Computed values

r2SCAN run on K2NaAu2 in No. 136 finished: ρ_calc = 5.21 g/cc, atomisation energy per atom = 2.16 eV atom⁻¹, DOS(EF) = 0.212 per eV per atom
r2SCAN run on V2NiPt6 in No. 69 finished: net spin moment = 0.34 μB/atom
r2SCAN run on Bi6MgO4(AsO4)4 in No. 2 finished: calculated smallest direct gap including spin–orbit coupling (SOC) = 3.60 eV
r2SCAN run on Eu2Be2SiO7 in P-421m finished: μ0M = 1.06 T
r²SCAN+rVV10 run on TlBaAsS4 in No. 11 finished: effective mass of electrons = 0.57 m₀
r²SCAN+rVV10 with HSE06 band edges run on Ba2P2S6 in No. 14, nitrogen dopant on a sulfur site, 4e (0.14, 0.21, 0.96) finished: zero-phonon line for electron capture in charge state 0 = 2.98 eV, relaxation energy for electron capture in charge state 0 = 1.01 eV, mean phonon energy ħω for electron capture at q = 0 = 44 meV, classical energy barrier to non-radiative electron capture by the defect in charge state 0 = 0.95 eV, PL peak position for radiative electron capture by the 0 charge state = 1.96 eV, photoluminescence linewidth at 300 K for recombination of a conduction-band electron with the defect in charge state 0 = 0.60 eV
r2SCAN run on Li4CuGa2 in No. 166 finished: shear modulus of elasticity = 34 GPa, tensile modulus = 82 GPa
r2SCAN run on Ba2Zn5Ge in Cmcm finished: 400–700 nm absorption cross section per volume of a sphere in water in the small-particle limit = 19 μm²/μm³, 700–1350 nm absorption cross section per volume of a sphere in water in the small-particle limit = 5.0 μm²/μm³
r2SCAN run on SrTa2O6 in P4/mmm, at 600 K finished: frequency ω at which the normalized cumulative κL reaches 50% = 110 cm⁻¹, frequency ω at which the normalized cumulative κL reaches 90% = 336 cm⁻¹
LAK run on wolframite InTaO4 in P2/c, -3% uniaxial strain along [100] finished: volume = 12.3 Å^3/atom; vs experiment: unstrained InTaO4 (P2/c): volume = 11.98 Å³/atom (diffraction)
r2SCAN run on Rh5Sb in No. 65, 121Sb nuclear gamma resonance (NGR) spectrum finished: δ(Sb) relative to InSb = 3.07 mm/s, quadrupolar coupling constant at the Sb nucleus = -1.11 mm/s, electric field gradient Vzz at Sb = 2.53 ×10²¹ V/m², electric field gradient asymmetry η at the antimony nucleus = 0.49
r²SCAN+rVV10 run on CoRhBi3 in No. 65 finished: volume = 23.8 Å^3/atom
PBEsol run on Mg2C in Fm-3m, +2.25% biaxial strain in the (110) plane (remark: doubtful) finished: mean high-frequency relative permittivity = 9.197, zero-frequency electronic refractive index (directional average) = 3.033
PBEsol run on SrNiF6 in No. 166, under biaxial strain of -4.5% in the (11-20) plane, other dimensions fixed (remark: without LO-TO splitting) finished: highest optical phonon frequency at Γ = 664 cm⁻¹
r²SCAN+U run on Bi2ZnCrO6 in No. 8 finished: shear modulus of elasticity = 41.9 GPa, tensile modulus = 109 GPa, Poisson's ratio ν = 0.30, ρ_calc = 8.16 g/cc, modulus of hydrostatic compression = 87.0 GPa, universal anisotropy index A^U = 1.5
r2SCAN run on Ga2Al2Sn in No. 127 finished: formation enthalpy = 0.16 eV atom⁻¹